| compound | space group | method | result | experiment |
|---|---|---|---|---|
| Y2CuAuSi2 | P-6m2 | DFT-r2SCAN | convex hull distance ΔE_hull 16 meV atom⁻¹; cohesion energy 4.96 eV per atom; D(EF) 0.44 per eV per atom; unrenormalized Sommerfeld coefficient γ0 6.30 mJ/(mol K²); ρ_calc 6.93 g/cm3; formation energy per atom including spin-orbit coupling -0.829 eV per atom | - |
| MnGa4 | Im-3m | PBEsol+DMFT | γel 19.120 mJ/(mol K²) | Sommerfeld coefficient 9.15 mJ/(mol K²) (at low temperatures, by relaxation calorimetry, on several crystals glued together) |
| HgIn6Te4 | P-1 | r2SCAN+rVV10 | convex hull distance ΔE_hull 98 meV atom⁻¹; cohesion energy 2.65 eV per atom; D(EF) 0.31 per eV per atom; unrenormalized Sommerfeld coefficient γ0 7.9 mJ/(mol K²); ρ_calc 6.95 g/cm3; formation energy per atom including spin-orbit coupling -0.223 eV per atom | - |
| Sc2Co9Ga | P4/mmm | PBEsol+DMFT | γel 130.4 mJ/(mol K²) | - |
| TiVW | Imma | DFT-r2SCAN | convex hull distance ΔE_hull 78 meV atom⁻¹; cohesion energy 5.75 eV per atom; D(EF) 1.50 per eV per atom; unrenormalized Sommerfeld coefficient γ0 10.62 mJ/(mol K²); ρ_calc 9.86 g/cm3; formation energy per atom including spin-orbit coupling 0.026 eV per atom | - |
| Hf2NbIn | P4/mmm | PBEsol+DMFT at 600 K with a fixed double counting | DMFT magnetic-ion character of the band-edge states (lesser of the two edge values, 0 if there is no gap or a broad band defines it) 0.00 %; electronic heat capacity coefficient by DMFT 8.76 mJ/(mol K²) | - |
| KOsP | P4/nmm | r2SCAN+rVV10 | convex hull distance ΔE_hull 1 meV atom⁻¹; cohesion energy 4.76 eV per atom; D(EF) 0.40 per eV per atom; unrenormalized Sommerfeld coefficient γ0 2.79 mJ/(mol K²); ρ_calc 5.27 g/cm3; formation energy per atom including spin-orbit coupling -0.389 eV per atom | - |
| Ba2UVS6 | Fm-3m | DFT-r2SCAN | convex hull distance ΔE_hull 17 meV atom⁻¹; cohesion energy 5.09 eV per atom; D(EF) 0.32 per eV per atom; unrenormalized Sommerfeld coefficient γ0 7.5 mJ/(mol K²); ρ_calc 5.12 g/cm3; formation energy per atom including spin-orbit coupling -1.891 eV per atom | - |
| Y2GeO5 | P21/c | DFT-r2SCAN | S_vib at 50 K 8.0 J/(mol K); S_vib at 100 K 36.0 J/(mol K); S_vib at 200 K 100.0 J/(mol K); S_vib at 298 K 155.2 J/(mol K); S_vib at 600 K 275.2 J/(mol K); S_vib at 1000 K 372.0 J/(mol K) | - |
| AgTeO2(NO3) | Pbcn | DFT-r2SCAN | S_vib at 50 K 29.6 J/(mol K); S_vib at 100 K 75.2 J/(mol K); S_vib at 200 K 146.4 J/(mol K); S_vib at 298 K 198.4 J/(mol K); S_vib at 600 K 310.4 J/(mol K); S_vib at 1000 K 404.0 J/(mol K) | - |
| Ac3CuMn2O9 | P-3m1 | r2SCAN+U | convex hull distance ΔE_hull 3 meV atom⁻¹; D(EF) 0.06 per eV per atom; unrenormalized Sommerfeld coefficient γ0 2.1 mJ/(mol K²); ρ_calc 9.02 g/cm3; formation energy per atom including spin-orbit coupling -2.806 eV per atom | - |
| Pd3Sn2As | Cmc21 | DFT-r2SCAN | convex hull distance ΔE_hull 27 meV atom⁻¹; cohesion energy 4.06 eV per atom; D(EF) 0.31 per eV per atom; unrenormalized Sommerfeld coefficient γ0 4.44 mJ/(mol K²); ρ_calc 9.23 g/cm3; formation energy per atom including spin-orbit coupling -0.438 eV per atom | - |